Computed values

Co$_3$Si in Pm$\bar{3}$m, (111) biaxial strain, ε = -0.75%
functional: DFT-PBEsol
N(E) within ~0.2 eV of E$_F$: 1.363 states/eV per atom
average band velocity magnitude at E$_F$: 1.950 10⁵ m/s
spin polarization around the Fermi energy: -32.40 %
maximum local spin moment: 0.351 μ_B
energy relative to the unstrained structure: 2.041 meV atom⁻¹
average of the two in-plane principal stresses (tension taken as positive): -4.487 GPa

C$_6$H$_4$I$_2$N$_2$O$_2$ in P2$_1$/c
functional: r2SCAN+rVV10
mean atomic volume: 14.2 A^3/atom
experiment: volume 14.70 Å³/atom (120 K, diffraction)

Ti$_6$Cu$_4$In$_5$Pb in Amm2
functional: DFT-r2SCAN
N(E) within ~0.4 eV of E$_F$: 0.686 states/eV per atom

LiBaDyTe$_3$ in Cmcm
functional: DFT-HSE06
remark: 4f levels left out
computed band-gap energy: 1.51 eV

HfCo$_5$ in F$\bar{4}$3m, $\mathrm{Ni_{Co}}$ (16-fold site), 1 of 20 replaced
functional: DFT-r2SCAN
N(E) within ~0.4 eV of E$_F$: 1.029 states/eV per atom
spin polarization around the Fermi energy: -63.66 %
M$_{tot}$ per cell: 28.96 μ_B
maximum local spin moment: 1.877 μ_B

bismuth pyrotitanate in Cc
functional: r2SCANh
static dielectric constant ε$_0$: 95.8
experiment: Bi2Ti2O7 (Fd-3m): static permittivity 104

Hf$_4$TaN$_4$ in I4/m
functional: Eliashberg theory (on r2SCAN's linear response, with PBEsol's spin-orbit correction)
electronic heat capacity coefficient calculated with r2SCAN, after any correction for spin-orbit interaction: 8.80 mJ/(mol K²)
anisotropic Eliashberg T$_c$ (r2SCAN, with any spin-orbit correction): 1.5 K
EPC constant λ: 0.48
superconducting critical temperature T$_c$ from the isotropic Eliashberg equations: 1.4 K
intrinsic London penetration depth from r²SCAN, with any correction for spin-orbit coupling: 68 nm
r2SCAN superconducting coherence length in the clean limit, including any spin-orbit correction: 301 nm

pyrite-type NiSe2 in Pa-3
functional: DFT-r2SCAN
ρ$_{calc}$: 6.55 g/cm³
formation energy ΔE$_{cp}$ relative to the most competing phases: -36 meV atom⁻¹
cohesive energy: 3.56 eV/atom
experiment: density 6.7948 g/cm³ (300 K)

wurtz-stannite AgCd$_2$GaS$_4$, $\mathrm{F_{S}}$, 4b position, fractional coordinates 0.23, 0.67, 0.61
functional: r2SCAN with HSE06 band edges
E(+/-) - E$_{VBM}$: 1.98 eV
E$_{CBM}$ - E(+/-): 0.24 eV

BaLa$_2$GeSe$_2$ (10$\bar{1}$2) surface in P$\bar{3}$m1
functional: r2SCAN+rVV10
E$_{vac}$ − E$_F$: 3.22 eV

C$_4$H$_9$NO$_2$S in P$\bar{1}$
functional: r2SCAN+rVV10
average QTAIM atomic volume of C: 6.9 Å³
average QTAIM atomic volume of H: 4.8 Å³
average QTAIM atomic volume of O: 15.7 Å³
average QTAIM atomic volume of N: 12.6 Å³
average QTAIM atomic volume of S: 28.3 Å³

RbCu$_2$TcBr$_8$ in C2/m
functional: r2SCAN+rVV10
enthalpy of formation: -0.70 eV/atom